Calculations on NaSrCu (P3̄m1) with r²SCAN, quasi-harmonic to first order, at constant pressure, with the electrons' part, if any yield a heat capacity at constant pressure at 300 K by r2SCAN of 75.9 J/(mol K). Calculations on Ni₆SnSb (P4/mmm) with DFT (r2SCAN) yield an energy above hull of 13 meV/atom, a cohesive energy of 4.33 eV/atom, a states at Fermi level of 0.45 per eV per atom, an unenhanced Sommerfeld coefficient of 8.40 mJ/(mol K²), a density of 9.81 g/cm³ and a formation energy with spin-orbit coupling of -0.116 eV/atom. With DFT (r2SCAN), we obtain for MgSiO3 (Pbca) an isochoric heat capacity (50 K) of 5.0 J/(mol K), an isochoric heat capacity (100 K) of 23.0 J/(mol K), an isochoric heat capacity (200 K) of 58.5 J/(mol K), an isochoric heat capacity (298 K) of 80.0 J/(mol K), an isochoric heat capacity (600 K) of 108.5 J/(mol K) and an isochoric heat capacity (1000 K) of 118.0 J/(mol K). In experiments on it, the heat capacity is 82.2 J/(mol K) (orthoenstatite, 298 K, from fit to calorimetric data, calorimetry). Calculations on Ba2CeRhO6 (Fm-3m) with DFT (r2SCAN) yield an energy above hull of 0.0 meV/atom, a cohesive energy of 5.72 eV/atom, a states at Fermi level of 0.42 per eV per atom, an unenhanced Sommerfeld coefficient of 10.0 mJ/(mol K²) and a density of 6.86 g/cm³. With DFT (r2SCAN), we obtain for Mg₆Ge₂Si (Immm) an isochoric heat capacity (50 K) of 36.0 J/(mol K), an isochoric heat capacity (100 K) of 115.2 J/(mol K), an isochoric heat capacity (200 K) of 184.5 J/(mol K), an isochoric heat capacity (298 K) of 205.2 J/(mol K), an isochoric heat capacity (600 K) of 219.6 J/(mol K) and an isochoric heat capacity (1000 K) of 222.3 J/(mol K). With DFT (r2SCAN), we obtain for NbWPd (P4/nmm) an energy above hull of 61 meV/atom, a cohesive energy of 6.35 eV/atom, a states at Fermi level of 0.50 per eV per atom, an unenhanced Sommerfeld coefficient of 3.57 mJ/(mol K²), a density of 13.06 g/cm³ and a formation energy with spin-orbit coupling of -0.178 eV/atom. Calculations on Co2AgCu3Al2 (R3m) with PBEsol+DMFT yield an electronic heat capacity coefficient γ of 20.752 mJ/(mol K²). With a learned potential, harmonic, at constant volume, without any electrons' part, on a structure that the potential relaxed and DFT didn't, we obtain for GdCuGe₂₄Si₃₂P₅H (P1) (element: Gd) a harmonic heat capacity at 298 K by a learned potential of 1338 J/(mol K). Calculations on CoRh₄Ga₃ (Pmmm) with DFT (r2SCAN) yield an energy above hull of 16 meV/atom, a cohesive energy of 4.94 eV/atom, a states at Fermi level of 0.29 per eV per atom, an unenhanced Sommerfeld coefficient of 5.52 mJ/(mol K²) and a density of 10.57 g/cm³. With DFT (r2SCAN), we obtain for hexagonal YInO₃ (P6₃cm) a volume at 300 K of 14.14 Å³/atom, a density at 300 K of 5.91 g/cm³, a static bulk modulus of 158 GPa, a bulk modulus at 0 K of 155 GPa, a bulk modulus at 300 K of 153 GPa and a heat capacity at constant pressure at 300 K of 101.5 J/(mol K). As measured, it has a volume of 13.86 Å³/atom (diffraction). Calculations on antifluorite Mg2Ge (Fm-3m) with DFT (r2SCAN) yield a mean linear thermal expansion coefficient at 300 K of 14.29 10⁻⁶/K, a mean Grüneisen parameter at 300 K of 1.359, a heat capacity at constant pressure at 300 K of 70.20 J/(mol K) and an entropy at 298.15 K of 86.22 J/(mol K). When it is measured, the linear thermal expansion coefficient is 15 10⁻⁶/K (300 K), the Grüneisen parameter is 1.38 (high-temperature value, thermal expansion), the heat capacity is 16.62 cal/(mol K) (298 K) and the standard entropy is 20.67 cal/(mol K) (298 K). With r²SCAN, harmonic, at constant volume, we obtain for SrY₂Zr₆N₉ (C2/m) (element: Sr) a harmonic heat capacity at 298 K by r2SCAN of 362 J/(mol K).